Within r²SCAN+rVV10, monoclinic C16H14MnN8 (space group P2_1/c) is found to have a me* along b of 3.2 mₑ and an a-axis electron effective mass of 6.8 mₑ.
orthorhombic Mg2SiO4 (space group Cmc2_1) (+1.2% biaxial strain parallel to (001)) was studied in rigid-ion Morse (force field), where its mean atomic volume equals 9 A^3/atom. As measured, unstrained Mg2SiO4 (Pnma) has a volume of 10.33 Å³/atom (298 K, diffraction).
monoclinic Ba8RhAu2 (space group C2/m) was studied in r²SCAN+rVV10, where its mean atomic volume equals 49 A^3/atom.
Within r²SCAN, MgZnGa2 (space group P4/mmm) is found to have a modulus of rigidity of 23 GPa and an E of 61 GPa.
tetragonal CuIn3Sb2Te2 (space group P-4m2) was studied in HSE06, where its ε_inf equals 11.8, its optical index n equals 3.43, its linear birefringence equals 0.003, its sub-bandgap reflectance equals 0.301 and its electronic dipole polarizability equals 48.2 Å³ per formula unit.
CaIrO3-type MgSiO3 (shear strain of +2.25% between the [010] and [100] directions) was studied in rigid-ion Morse (force field) (remark: without LO-TO splitting), where its top zone-centre optical mode equals 935 cm⁻¹. Measurements on unstrained MgSiO3 (R-3) find a highest zone-centre phonon of 802 cm⁻¹ (powder, 293 K, Raman spectroscopy).
Within r²SCAN+rVV10, the 119Sn Mössbauer spectrum of MgZnSn2As4 (space group I-4) is found to have a mean isomer shift δ with respect to CaSnO3 or SnO2 of 1.77 mm/s.
Within r²SCAN, monoclinic Cd5ZnSeS3Te2 (space group Cm) (-2% biaxial strain parallel to (010)) is found to have a strain energy per atom of 5.185 meV per atom and an average in-plane stress (tensile positive) of -1.449 GPa.
Within r²SCAN+rVV10, a bilayer with PtSTe on top of MoSTe is found to have an interlayer binding energy of 16.2 meV/Å^2, a d_interlayer of 3.90 Å and an interface dipole of 0.120 eV.
Al-site Zr next to Al-site Zr in wurtzite AlN was studied in r²SCAN, where its binding energy of the complex (Zr_Al^• + Zr_Al^• ⇌ (Zr_Al–Zr_Al)^••, isolated defects minus complex) equals -0.55 eV, its binding energy of the complex (Zr_Al^× + Zr_Al^• ⇌ (Zr_Al–Zr_Al)^•, isolated defects minus complex) equals 0.64 eV, its binding energy of the complex (Zr_Al^× + Zr_Al^× ⇌ (Zr_Al–Zr_Al)^×, isolated defects minus complex) equals 1.25 eV, its binding energy of the complex (Zr_Al′ + Zr_Al^× ⇌ (Zr_Al–Zr_Al)′, isolated defects minus complex) equals 1.68 eV and its binding energy of the complex (Zr_Al′ + Zr_Al′ ⇌ (Zr_Al–Zr_Al)′′, isolated defects minus complex) equals 1.40 eV.
Within PBEsol, Fe4Co4PtNi (space group Amm2) (remark: without LO-TO splitting) is found to have a top zone-centre optical mode of 301 cm⁻¹.
monoclinic Cd5Pb3S7Te (space group Cm) was studied in M11, where its calculated E_gap equals 6.8 eV.
Within r²SCAN+U, monoclinic La2AlCrO6 (space group C2/m) is found to have a me* along b of 0.76 mₑ, an electron effective mass in a direction tilted 9 degrees from the perpendicular to the ab plane of 0.93 mₑ and an electron effective mass along a direction 9° from [100] of 1.2 mₑ.
N-type carriers in cubic Mg3NF3 (space group Pm-3m) was studied in HSE06 + SOC, where its highest power factor normalised by the relaxation time at 300 K equals 2.6 ×10¹⁰ W/(m K² s), its highest power factor normalised by the relaxation time at 600 K equals 7.4 ×10¹⁰ W/(m K² s) and its highest power factor normalised by the relaxation time at 900 K equals 13 ×10¹⁰ W/(m K² s).
Within r²SCAN+U, rhombohedral K2MnU3O11 (space group R-3c) is found to have a mh (∥ ab) of 3.6 mₑ and a c-axis hole mass mh,c of 5.0 mₑ.
monoclinic CsRbBi2S4 (space group C2) was studied in PET-OMAD-S (machine-learned potential), where its wavenumber of the lowest-lying optical phonon at the Brillouin zone centre (negative if imaginary) equals 36.64 cm⁻¹.
Within BEEF-vdW, trigonal TiMoS3Se (space group P3m1) is found to have a density of states within about 0.2 eV of the Fermi energy of 0.380 states/eV per atom.
The (001) surface of Y5Rh4Ir (space group P4/mmm) (ending in half a plane of Rh over Y, Rh, Y, Rh, Y and Rh) was studied in r²SCAN, where its work function Φ equals 3.6 eV.
Within PBEsol+DMFT, tetragonal Mn3Fe3Pt2Ni2 (space group P4mm) (under 6 GPa pressure) is found to have a calculated E_gap of 0.0 eV.
BaMnAlF7 (space group C2/c) was studied in r²SCAN+U, with HSE06's ε∞, where its ε(0) equals 11.
tetragonal RuIrGa2 (space group P4/mmm) was studied in MS1, where its mean atomic volume equals 13 A^3/atom.
Within HSE06 + SOC, tetragonal Be2SnSiAs4 (space group I-4) is found to have an intrinsic Seebeck coefficient along the a axis at 600 K of -99 uV/K, an intrinsic Seebeck coefficient along the a axis at 900 K of -42 uV/K, a Seebeck coefficient along c at zero doping and T = 600 K of 429 uV/K and a Seebeck coefficient along c at zero doping and T = 900 K of 364 uV/K.
La2WO6 (space group Pmn21) (-2.25% biaxial strain in the (001) plane, other dimensions held) was studied in PBEsol (remark: without LO-TO splitting), where its top zone-centre optical mode equals 901 cm⁻¹.
Within HSE06, antisite S on the Al sublattice in monoclinic Ag2Al2SeS3 (space group C2) is found to have a (−/2−) CTL above the VBM of 2.30 eV, a (−/2−) CTL below the CBM of 0.62 eV, a (2−/3−) CTL above the VBM of 2.36 eV and a (2−/3−) CTL below the CBM of 0.56 eV.